First-principles data

When ordered AlP0.5As0.5 (P-4m2) (under biaxial strain of +4.5% in the (001) plane) is calculated with LDA, the calculated direct gap Eg,dir is 0.983 eV. We ran r2SCAN on BLiO6Si2 (C2) and found that its ρ is 2.63 g/cm³ and its crystal binding energy relative to isolated atoms is 6.23 eV per atom. We ran r2SCAN on PbCu2O2 (C2/c) and found that its valence-band-edge weight projected onto oxygen p orbitals is 21 % and its Cu d character of the valence band edge is 64 %. When NaAsS2 (Cc) is calculated with rev-vdW-DF2, the ρ is 2.91 g/cm³ and the formation energy with respect to competing phases is -51 meV atom⁻¹. In the lab, NaAsS2 (monoclinic, P21/c) shows a density of 2.86 g/cm³ (directly measured density). We ran r2SCAN on CdGeTe4Tl2 (I-42m) and found that its lowest zone-center optical phonon frequency (negative if imaginary) is 20.86 cm-1. We ran r2SCAN on AlCeSi2 (P-3m1) (remark: the magnetic order is undecided) and found that its total magnetic moment per atom is 0.0 μB per atom. When F3TlYb (Pm-3m) is calculated with r²SCAN+rVV10, the ρ is 8.07 g/cm³, the formation energy with respect to competing phases is 148 meV atom⁻¹, the crystal binding energy relative to isolated atoms is 4.66 eV per atom and the electronic DOS g(EF) is 1.05 per eV per atom. We ran r2SCAN on EuK2NbO4S (P4/nmm) and found that its maximum magnetic moment on an individual atom is 6.04 μB, its Js is 0.00 T and its FM stabilisation energy against the most favourable competing order is -4 meV per magnetic atom. We ran SevenNet-0 (machine-learned potential) on CNbW (P4/nmm) and found that its elastic stiffness coefficient c44 is 72.55 GPa, its νH is 0.367, its longitudinal wave speed cL in a polycrystal is 5.566 km/s, its speed of sound (shear waves, polycrystal) is 2.549 km/s and its θD from elastic constants is 363.1 K. When LaGdI6 (R3) is calculated with r2SCAN (remark: the magnetic order is undecided), the total magnetic moment per atom is 0.9 μB per atom. When lead(II) molybdate (P4/nbm) is calculated with r²SCAN+rVV10, the ρ is 6.95 g/cm³, the formation energy with respect to competing phases is 43 meV atom⁻¹ and the crystal binding energy relative to isolated atoms is 5.38 eV per atom. When PbMoO4 (I41/a) is measured, the density is 6.95 g/cm³ (X-ray density). When AlBP2 (P3m1) (+3% strain along the [1-100] axis, no transverse cell relaxation) is calculated with PET-OMat-S (machine-learned potential), the strain energy per atom is 8.096 meV atom⁻¹ and the uniaxial stress (tension positive) is 5.230 GPa. When RuTa2W (P4/mmm) is calculated with PBEsol, the bulk resistivity at room temperature is 13 μΩ cm. We ran r²SCAN+rVV10 on TlSb4F13 (I-4) and found that its total magnetic moment per atom is 0.0 μB per atom. We ran r²SCAN+rVV10 on NaTaTe2 (P21/m) and found that its enthalpy of formation is -0.6 eV per atom. When hcp titanium is calculated with PBEsol, the bulk resistivity at room temperature is 52 μΩ cm. As measured, Ti (P63/mmc) has a resistivity of 42 μΩ cm (293 K, handbook value).